DFT results

PET-OMat-S (machine-learned potential) run on tetragonal Pb5STe4 [I4/mmm] finished: elastic modulus C44 = 10.85 GPa, Hill-averaged Poisson ratio = 0.287
GGA-PBEsol run on Al [Fm-3m], at 10 GPa finished: elastic modulus C44 = 62.51 GPa, Hill-averaged Poisson ratio = 0.309, longitudinal sound velocity vl (polycrystalline) = 8.043 km/s, vt (polycrystal) = 4.229 km/s, Debye characteristic temperature from elastic data = 575.3 K; vs lab value: Al (Fm-3m) at ambient pressure: longitudinal speed of sound = 6.42 km/s (approximate), transverse speed of sound = 3.04 km/s (approximate), Debye temperature = 375 K; Al (fcc, Fm-3m) at ambient pressure: C44 = 28.2 GPa (single crystal), Poisson's ratio = 0.33
GGA-PBEsol run on rock salt tantalum(IV) carbide finished: elastic modulus C44 = 182.1 GPa, Hill-averaged Poisson ratio = 0.230, longitudinal sound velocity vl (polycrystalline) = 6.671 km/s, vt (polycrystal) = 3.950 km/s, Debye characteristic temperature from elastic data = 586.9 K; vs lab value: C44 = 190 GPa (B1, single crystal, neutron data), Poisson's ratio = 0.24 (face centered cubic), Debye temperature = 616 K (NaCl type, calorimetric)
r²SCAN run on Tc [Fm-3m] finished: elastic modulus C44 = 179.3 GPa, ħω_p (directional average) = 10.57 eV, directionally averaged resistivity–mean free path product = 3.547 10⁻¹⁶ Ω m², Hill-averaged Poisson ratio = 0.301, longitudinal sound velocity vl (polycrystalline) = 6.705 km/s, vt (polycrystal) = 3.577 km/s; vs lab value: Tc (hcp, P63/mmc): Poisson's ratio = 0.31, longitudinal speed of sound = 6220 m/s (polycrystal, 298 K), transverse speed of sound = 3270 m/s (polycrystal, 298 K)
GGA-PBEsol run on fcc gold finished: elastic modulus C44 = 37.00 GPa, Hill-averaged Poisson ratio = 0.433, longitudinal sound velocity vl (polycrystalline) = 3.311 km/s, vt (polycrystal) = 1.135 km/s, Debye characteristic temperature from elastic data = 149.6 K; vs lab value: C44 = 42 GPa (cubic, single crystal, 296.5 K), Poisson's ratio = 0.42, longitudinal speed of sound = 3.24 km/s (polycrystal, 295 K), transverse speed of sound = 1200 m/s (293 K, hard-drawn), Debye temperature = 164 K (calorimetric)
LAK run on B2 ZrRu [Pm-3m] finished: elastic modulus C44 = 72.23 GPa, Hill-averaged Poisson ratio = 0.277, longitudinal sound velocity vl (polycrystalline) = 5.806 km/s, vt (polycrystal) = 3.224 km/s, Debye characteristic temperature from elastic data = 406.8 K
PET-OMAD-S (machine-learned potential) run on cristobalite-type germanium(IV) oxide [P4_12_12] finished: elastic modulus C44 = 43.71 GPa, Hill-averaged Poisson ratio = 0.075, longitudinal sound velocity vl (polycrystalline) = 3.575 km/s, vt (polycrystal) = 2.422 km/s, Debye characteristic temperature from elastic data = 320.3 K; vs lab value: GeO2 (amorphous): Poisson's ratio = 0.21, longitudinal speed of sound = 3.61 km/s (290 K), Debye temperature = 307 K (from elastic constants, sound velocities); GeO2 (rutile, P42/mnm): transverse speed of sound = 4.9 km/s (298 K)
PET-OMat-S (machine-learned potential) run on wurtzite aluminium antimonide [P6_3mc] finished: elastic modulus C44 = 24.29 GPa, Hill-averaged Poisson ratio = 0.251, Vickers hardness predicted by an empirical model = 4.249 GPa, longitudinal sound velocity vl (polycrystalline) = 4.549 km/s, vt (polycrystal) = 2.625 km/s, Debye characteristic temperature from elastic data = 278.5 K; vs lab value: AlSb (F-43m): Poisson's ratio = 0.26 (polycrystal, 298 K), Knoop hardness = 4 GPa, longitudinal speed of sound = 4.91 km/s, transverse speed of sound = 2.84 km/s, Debye temperature = 292 K (referred to 0 K)
PET-OMAD-S (machine-learned potential) run on hexagonal titanium(II) oxide [P6_3/mmc] finished: elastic modulus C44 = 191.9 GPa, Hill-averaged Poisson ratio = 0.200, longitudinal sound velocity vl (polycrystalline) = 9.076 km/s, vt (polycrystal) = 5.556 km/s, Debye characteristic temperature from elastic data = 868.2 K; vs lab value: TiO (phase not stated): Debye temperature = 436 K (calorimetric, from heat capacity near 40 K, apparently counted per formula unit rather than per atom)
PET-OMat-S+D3(BJ) (machine-learned potential) run on rhombohedral YScIn2N4 (yttrium scandium indium nitride) [R3m] finished: elastic modulus C44 = 90.81 GPa, Hill-averaged Poisson ratio = 0.251, longitudinal sound velocity vl (polycrystalline) = 6.727 km/s, vt (polycrystal) = 3.878 km/s, Debye characteristic temperature from elastic data = 548.8 K
PET-OMAD-S (machine-learned potential) run on hexagonal La-Zn compound LaZn5 [P6/mmm] finished: elastic modulus C44 = 48.24 GPa, Hill-averaged Poisson ratio = 0.287, longitudinal sound velocity vl (polycrystalline) = 4.175 km/s, vt (polycrystal) = 2.281 km/s, Debye characteristic temperature from elastic data = 292.6 K
PET-OMat-S+D3(BJ) (machine-learned potential) run on In2GaAs3 [I-4m2] finished: elastic modulus C44 = 36.95 GPa, Hill-averaged Poisson ratio = 0.292, Vickers hardness predicted by an empirical model = 4.147 GPa, longitudinal sound velocity vl (polycrystalline) = 4.143 km/s, vt (polycrystal) = 2.246 km/s, Debye characteristic temperature from elastic data = 249.8 K